Calculated properties

* BaAl2Si2 in I4/mmm: r2SCAN (remark: metallic, and in good metals electrons carry most of the heat) electronic thermal conductivity by Wiedemann Franz at 300 K 21 W/(m K), bulk over shear modulus 2.01, longitudinal sound speed 4.80 km/s, transverse sound speed 2.62 km/s, mean sound speed 2.92 km/s, Debye temperature 306 K, minimum lattice thermal conductivity 0.69 W/(m K)
* CeCrAs$_2$O$_8$ in #147: r²SCAN+U volume 12.7 Å³/atom
* orthorhombic Ni$_2$Si(001) deposited on orthorhombic Ca$_2$Si(001): r²SCAN+rVV10 with HSE06 band edges (remark: this method failed a lab check: a barrier's change between two metals on one substrate) electron barrier 0.65 eV, hole barrier 0.03 eV
* Li2TaNbO6 in R3: r2SCAN shear modulus 79.1 GPa, Young's modulus 196 GPa, Poisson ratio 0.24, density 6.05 g/cm³, hydrostatic bulk modulus 124 GPa, universal anisotropy index 0.04
* BaGeV$_2$O$_8$ in #147: r2SCAN mean phonon frequency (Ba) 81 cm-1, mean phonon frequency (Ge) 271 cm-1, mean phonon frequency (V) 430 cm-1, mean phonon frequency (O) 448 cm-1
* K2PbUBr8 in P2/m: r²SCAN+U electron mass (along a) 36 m_e
* amorphous In90Sn10 oxide: r²SCAN+rVV10 (remark: a learned potential made the glass; this method failed its lab check; its conductivities tend to be low) Allen-Feldman thermal conductivity at 300 K 0.811 W/(m K), thermal diffusivity at 300 K 0.328 mm²/s
* YBa$_2$Se$_3$ in #12: r²SCAN+rVV10 mean Bader basin volume (Ba) 28.0 Å³, mean Bader basin volume (Y) 16.7 Å³, mean Bader basin volume (Se) 37.5 Å³
* ZnAg$_2$GeS$_2$Se$_2$ in #42: PBEsol (remark: without LO-TO splitting) top optical phonon 338 cm-1
* amorphous O$_{57.14}$Al$_{28.57}$Mg$_{14.29}$, carbon substituting for oxygen, mean value for the sites sampled: HSE06 (remark: this method failed its lab check; a learned potential made the glass) transition level above valence band (0/-2) 3.57 eV, transition level below conduction band (0/-2) 1.61 eV
* Ga$_2$In$_2$Sr in #139: r2SCAN states at the Fermi level per eV per atom of its element (Sr 4d) 0.13, states at the Fermi level per eV per atom of its element (In 5s) 0.064, states at the Fermi level per eV per atom of its element (In 5p) 0.12, states at the Fermi level per eV per atom of its element (Ga 4s) 0.032, states at the Fermi level per eV per atom of its element (Ga 4p) 0.19
* C$_{17}$H$_{14}$AgClN$_2$O$_5$ in #11: r²SCAN+rVV10 energy above hull 538 meV/atom, cohesive energy 4.78 eV/atom, density 1.85 g/cm³
* Ni$_2$Pt$_2$W in #12: HSE06 lowest optical phonon at the zone centre (negative if imaginary) 123.9 cm⁻¹
* Mg$_3$Cs$_2$H$_8$ in #12: r2SCAN volume 16.8 Å³/atom
* rhombohedral LAO in #167: r2SCAN specific heat at 300 K 0.446 J/(g K)
* Au$_3$Pt in #12: r2SCAN states at the Fermi level 0.37 per eV per atom
* amorphous La72Si28 oxide: r2SCAN (remark: a learned potential made the glass) static dielectric constant 19.419
* LaNd$_2$Co in Pnma, orthorhombic: r2SCAN energy of formation -0.01 eV/atom
* full-Heusler Co$_2$TiGe: MS2 net moment 0.50 μB/atom; vs measured: saturation moment per atom 0.485 μB (L2_1 Heusler, 5 K, SQUID magnetometry)
* NbCaO$_4$ in #2: HSEsol net moment 0.00 μB/atom
* AlFe$_4$Zr in #216: r2SCAN shear modulus 75 GPa
* C$_3$H$_3$InO$_6$ (indium formate) in #173, oxygen vacancy, equilibrated with the material's decomposition phases, lattice site 6c (0.15, 0.54, 0.93): r²SCAN+rVV10 with HSE06 band edges (remark: further charges may be stable) formation energy with Fermi level in mid gap 2.28 eV
* BAl$_3$Sb$_2$As$_2$ in #35: r2SCAN lattice constant a 8.046 Å, lattice constant b 8.117 Å, lattice constant c 5.724 Å, density 4.310 g/cm³, mean distance to the nearest neighbour 2.345 Å, mean distance from Al to its 4 nearest neighbours 2.554 Å
* Sc2Ge in Pnma: r2SCAN volume 20.1 Å³/atom
* monolayer MoTe2 on Re(10-10): r²SCAN+rVV10 with HSE06 band edges (remark: this method failed a lab check: a barrier's change between two contacts, against spectra) electron barrier 0.719 eV, hole barrier 0.657 eV
* Ti$_4$SbAsN$_2$ in #187: r2SCAN elastic constant (C11) 248 GPa, elastic constant (C12) 154 GPa, elastic constant (C13) 116 GPa, elastic constant (C33) 277 GPa, elastic constant (C44) 117 GPa
* Pm-3m LaSn3(111) on P3m1 CuScS2(11-20): r²SCAN+rVV10 with HSE06 band edges (remark: this method failed a lab check: a barrier's change between two metals on one substrate) electron barrier 0.74 eV, hole barrier 1.11 eV
* Ca3Cu2O4Br2 in I4/mmm: r²SCAN+rVV10 shifted to the HSE06 gap refractive index at long wavelengths 2.13, electronic permittivity 4.56, refractive index at 589 nm 2.27, birefringence at long wavelengths 0.363, birefringence at 589 nm 0.505, Abbe number 9.3
* Ag2GeTe3 in Imm2: r²SCAN+rVV10 (remark: metallic, and in good metals electrons carry most of the heat) bulk over shear modulus 3.75, longitudinal sound speed 3.24 km/s, transverse sound speed 1.44 km/s, mean sound speed 1.62 km/s, Debye temperature 154 K, minimum lattice thermal conductivity 0.35 W/(m K)
* amorphous Zr55Co45: r2SCAN (remark: a learned potential made the glass) density 7.46 g/cm³
* AlTi$_2$O in #194, neutral oxygen vacancy: r2SCAN change of the net moment by a vacancy 0.00 μB
* SrMnNb2N4 in Cmcm: r2SCAN net moment 0.00 μB/atom